formula & symmetry & system & theory & result & experiment \\
\hline
La2SnSe4 & I-42d & start: r²SCAN & G₀W₀@r2SCAN & minimum direct band gap E$_{g}$ (G0W0 on r2SCAN) 2.60 eV; smallest vertical gap minus band gap by single-shot GW on r2SCAN orbitals 0.42 eV & - \\
triclinic LaB$_{2}$O$_{4}$Cl & P-1 & - & DFT-r2SCAN & theoretical density 3.98 g/cm^3; decomposition energy (negative if stable) -7 meV/atom; energy of cohesion 6.58 eV/atom & - \\
tetragonal Nb$_{3}$Cu$_{2}$Li$_{7}$S$_{12}$ & P-42m & - & DFT-r2SCAN & magnetic moment 0.00 μB per atom & - \\
cubic Cs$_{3}$As & Fm-3m & - & DFT-r2SCAN & theoretical density 4.54 g/cm^3; energy of cohesion 1.62 eV/atom & - \\
perovskite-type Rh$_{3}$YB & Pm-3m & - & DFT-PBEsol & density of electronic states g(E) within roughly 0.2 eV on either side of the Fermi level 0.684 states/eV per atom; G$_{VRH}$ 97.00 GPa; VRH-averaged elastic modulus E 251.0 GPa; single-crystal elastic constant C11 384.1 GPa; single-crystal elastic constant C12 112.2 GPa; single-crystal elastic constant C44 77.17 GPa & - \\
plattnerite (PbO$_{2}$) & - & - & WC & cell volume per atom 14.8 A^3/atom & volume = 13.87 Å³/atom (diffraction) \\
trigonal SnNaSb & P3m1 & - & DFT-r2SCAN & magnetic moment 0.00 μB per atom & - \\
trigonal Be$_{3}$MgGe$_{2}$O$_{8}$ & P3 & - & r2SCAN, of the electrons alone, at long wavelengths & Δn 0.048; refractive index n 1.548 & - \\
germanium (111) surface strained by +0.5% with phosphorus on two-thirds of its sites and chlorine on the rest & - & - & VASP (PBE) & reaction energy for surface grafting 0.313 eV per site; E$_{vac}$ − E$_{VBM}$ 5.59 eV; electron affinity (EA) 5.53 eV & - \\
K5Cl3Br2 & C2/m & neutral Br-on-Cl antisite (site 2 of 2), 30-atom cell & DFT-PBE & average outward displacement of the defect's nearest neighbors 0.072 Å; maximum host-atom displacement 0.089 Å & - \\
rhombohedral Ca$_{2}$N & R-3m & external pressure of 3 GPa & WC & density of electronic states g(E) within roughly 0.2 eV on either side of the Fermi level 0.314 states/eV per atom; mean carrier speed at the Fermi energy 4.347 10⁵ m/s & - \\
monoclinic Nb$_{3}$K$_{3}$RbSbO$_{12}$ & Cm & - & PBE0 & computed bandgap 4.47 eV & - \\
orthorhombic MnAs$_{2}$ & I2$_{1}$2$_{1}$2$_{1}$ & - & DFT-r2SCAN & magnetic moment 0.00 μB per atom & - \\
orthorhombic NbKSe$_{3}$ & Cmc2$_{1}$ & - & DFT-HSE06 & magnetic moment 0.00 μB per atom & - \\
SrNiSn2 & Cmcm & (110) surface, no spin & DFT-PBE & surface energy 0.64 J m⁻² & - \\
NiAs-type SnCu & - & - & r2SCAN+rVV10 & cell volume per atom 18.3 A^3/atom & volume = 19.33 Å³/atom (diffraction) \\
cubic LiF & Fm-3m & - & PBE+SOC & computed bandgap 8.56 eV & band gap = 13.6 eV (direct, at zone centre) \\
tetragonal Li$_{2}$Co$_{2}$S$_{3}$O$_{12}$ & I-4 & - & r2SCAN+U & maximum on-site magnetic moment 2.53 μ_B; μ_0M_s 0.00 T; FM stabilisation energy against the most favourable competing order -1 meV per magnetic atom & - \\
rhombohedral Sn$_{2}$NaKBr$_{6}$ & R3 & - & DFT-r2SCAN & magnetic moment 0.00 μB per atom & - \\
CaCu5-type Cu$_{5}$Sr & - & - & DFT-r2SCAN & plasma energy ħω_p (r2SCAN) 5.86 eV; line resistivity at 8 nm linewidth and 300 K (square cross-section, r2SCAN) 13.0 μΩ·cm; phonon-limited resistivity at 77 K from the Ziman formula (r2SCAN) 1.82 μΩ·cm; r2SCAN relative temperature coefficient of the electron-phonon resistivity, d(ln ρ)/dT, at room temperature 0.35 % per K; Drude mean free time of electrons at room temperature from the r2SCAN functional 13.8 fs; ratio of the largest to the smallest principal resistivity 2.10 & - \\
tetragonal Be$_{2}$Ru$_{2}$Ca & I4/mmm & - & DFT-r2SCAN & maximum on-site magnetic moment 0.89 μ_B; μ_0M_s 0.29 T; magnitude of the spin polarization at the Fermi level 17 %; FM stabilisation energy against the most favourable competing order 2 meV per magnetic atom & - \\
CuCrSbO4 & Imma & - & PBE+U & cell volume per atom 12.5 A^3/atom & - \\
GeSbAsSe4 & R3m & - & r2SCAN+rVV10 & m*$_{DOS}$,e 0.95 m0; electron effective mass in the lightest direction 0.20 m0; maximum directional electron effective mass 0.56 m0; energy separation to the next conduction band at the CBM 0.50 eV; density of states effective mass of holes m$_{dh}$ 0.44 m0; hole effective mass in the lightest direction 0.28 m0 & - \\
cubic In$_{4}$PAs$_{3}$ & P-43m & - & PET-OMat-S (machine-learned potential) & lowest optical-branch frequency at the BZ center (negative for an imaginary mode) 54.61 cm⁻¹ & - \\